1. non-crystalline Al₀.₉₁Hf₀.₀₉O₁.₅₄: r²SCAN+rVV10 (remark: a learned potential made the glass) density 3.894 g/cm³, Young's modulus 152.685 GPa, mean coordination of the cations 4.726, mean bond length 1.845 Å, formation energy -3.265 eV/atom
2. Ag₄AuBa₅ in P4/mmm, neutral missing barium atom (V_Ba) (site 1 of 3), 40 atoms per supercell, pure elements as reference: r²SCAN (remark: doubtful) formation energy 1.44 eV
3. Nb₂Cr₂BaO₁₁ in C2: r²SCAN+U elastic constant (C44) 35.6 GPa, elastic constant (C55) 34.5 GPa, elastic constant (C66) 34.2 GPa, elastic constant (C15) 1.8 GPa, elastic constant (C25) 7.6 GPa, elastic constant (C35) 1.8 GPa
4. Al₃CuP₂Te₂ in P4̄m2: a thermal average over PBEsol's bands (fitted to HSE06's, with spin-orbit coupling) (remark: not converged) holes' conductivity mass on HSE06's bands 0.609 mₑ
5. CrTiMoO6 in P42nm, at 300 K: r²SCAN+U frequency below which heat is carried (50%) 94 cm-1, frequency below which heat is carried (90%) 253 cm-1
6. C₁₄H₁₈N₁₂NiO₈ in P1̄: r²SCAN+rVV10 elastic constant (C44) 11.7 GPa, elastic constant (C55) 5.8 GPa, elastic constant (C66) 14.1 GPa, elastic constant (C14) -1.5 GPa, elastic constant (C15) -1.2 GPa, elastic constant (C16) -7.3 GPa
7. TlIn2GaSe4 in I222: derived from HSE06 and from an estimate of the branch point (r²SCAN) shifted height of the branch point above the valence-band top 0.387 eV
8. Ag2MgGaF7 in Imma, electrons: r²SCAN + spin-orbit coupling highest power factor over relaxation time (300 K) 3.1 ×10¹⁰ W/(m K² s), highest power factor over relaxation time (600 K) 8.5 ×10¹⁰ W/(m K² s), highest power factor over relaxation time (900 K) 15 ×10¹⁰ W/(m K² s)
9. NaInS2 in R-3m: r²SCAN volume 20.9 Å³/atom [lab value: volume 20.76 Å³/atom (diffraction)]
10. PdKCs₂F₆ in I4/mmm: r²SCAN mean Bader charge (Cs) 0.92 e, mean Bader charge (K) 0.89 e, mean Bader charge (Pd) 1.59 e, mean Bader charge (F) -0.72 e
11. Sr2Au4Ge3As in P-4m2: r²SCAN states at the Fermi level 0.39 per eV per atom
12. KHgMnBr5 in C2/c: r²SCAN+U+rVV10 shifted to the HSE06 gap refractive index at 589 nm (nearly perpendicular to the bc plane) 2.00, refractive index at 589 nm (along b) 2.03, refractive index at 589 nm (at 5° from c) 2.13
13. Cs5InBr6 in C2/m: r²SCAN+rVV10 hole mass (at 3° from [10−1]) 3.6 m_e, hole mass (at 3° from [101]) 10 m_e, hole mass (along b) 36 m_e
14. LaRhIr2Ga4 in R-3m: r²SCAN mean Bader basin volume (La) 23.0 Å³, mean Bader basin volume (Rh) 15.4 Å³, mean Bader basin volume (Ir) 22.5 Å³, mean Bader basin volume (Ga) 13.8 Å³
15. ZnMg₃S₄ in P4̄3m, self-trapped hole polaron: r²SCAN (remark: no self-trapped carrier was found) trapping energy 0.00 eV
16. BeSeO4 in I-4: diffusion Monte Carlo on cohesion (with LDA's fixed nodes) cohesive energy by diffusion Monte Carlo 4.30 eV per atom